Calculations on cubic SiAs2 with optB86b-vdW yield a ΔEf of 0.03 eV atom⁻¹. When SiAs2 (Pbam) is measured, the formation enthalpy is -11.1 kJ/mol (298 K, direct synthesis drop calorimetry).

With PBEsol, we obtain for PdGa in P213 a ΔEf of -0.70 eV atom⁻¹. When it is measured, the formation enthalpy is -143.2 kJ/mol (powder, direct synthesis calorimetry).

Calculations on CdTa2O6 in #12 with vdW-DF2 yield a ΔEf of -2.83 eV atom⁻¹.

With r2SCAN, we obtain for Ca6P2NCl3 in #12 a ΔEf of -1.87 eV atom⁻¹.

With PET-OMat-S (machine-learned potential), we obtain for SrPd5Ge2 in #71 a ΔEf of -0.63 eV atom⁻¹.

Calculations on TiPdNiGa in #216 with AM05 yield a ΔEf of -0.60 eV atom⁻¹.

With BLYP, we obtain for NaPN2 in #227 (remark: doubtful: it includes the strain energy of another functional's geometry) a ΔEf of -0.30 eV atom⁻¹.

Calculations on Pr3NbO4Cl6 in #176 with r2SCAN yield a ΔEf of -2.97 eV atom⁻¹.

Calculations on Ta6NbRu3 in P21/m with r2SCAN yield a ΔEf of -0.32 eV atom⁻¹.

Calculations on CrRh4 in #87 with rSCAN (remark: doubtful: it includes the strain energy of another functional's geometry) yield a ΔEf of -0.09 eV atom⁻¹.

With r2SCAN+rVV10, we obtain for RbLaTeBr2 in #63 a ΔEf of -1.98 eV atom⁻¹.

Calculations on SrGd2PtO5 in #127 with r2SCAN yield a ΔEf of -2.87 eV atom⁻¹.

With HSE06, we obtain for Ca5Ga4Ge in P4/mmm a ΔEf of -0.41 eV atom⁻¹.

Calculations on cubic CaSiO3 perovskite with r2SCAN0 yield a ΔEf of -3.14 eV atom⁻¹. Measurements on CaSiO3 (amorphous) find a formation enthalpy of -377.9 kcal/mol (291 K, glass).

With PBEsol, we obtain for FrNa2AsO4 in #121 a ΔEf of -1.69 eV atom⁻¹.

Calculations on Cu5AgP2 in #99 with r2SCAN+rVV10 yield a ΔEf of -0.07 eV atom⁻¹.